KHI₂ (space group I4/mcm) by r2SCAN → heat of formation -0.97 eV/atom
Rb₅Li₃O₄ (space group P4̄3m) by HSE06 → heat of formation -0.83 eV/atom
Y₂Ru₄Ge₂AsP (space group Amm2) by HSE06 → heat of formation -1.01 eV/atom
LaYGa2 (space group Amm2) by r2SCAN → heat of formation -0.71 eV/atom
La₂Pd₆Si (space group Immm) by r2SCAN → heat of formation -0.88 eV/atom
TaNbS4 (space group P-6m2) by r²SCAN+rVV10 → heat of formation -1.22 eV/atom
Lu2VN2S2 (space group I41/acd) by r2SCAN → heat of formation -1.81 eV/atom
Li₃HfV₂S₆ (space group C2/m) by r2SCAN → heat of formation -1.55 eV/atom
Ba₂MnTeO₆ (space group Fm3̄m) by r²SCAN+U → heat of formation -2.41 eV/atom
InBiS2 (space group P2/c) by optB86b-vdW (remark: doubtful: it includes the strain energy of another functional's geometry) → heat of formation -0.52 eV/atom
pyrochlore Y₂Ti₂O₇ by SCAN → heat of formation -3.69 eV/atom [experiment: formation enthalpy = -3870 kJ/mol (powder, 298.15 K, oxide melt solution calorimetry)]
Cd₃Be₃Se₂Te₄ (space group Cm) by PBEsol → heat of formation -0.41 eV/atom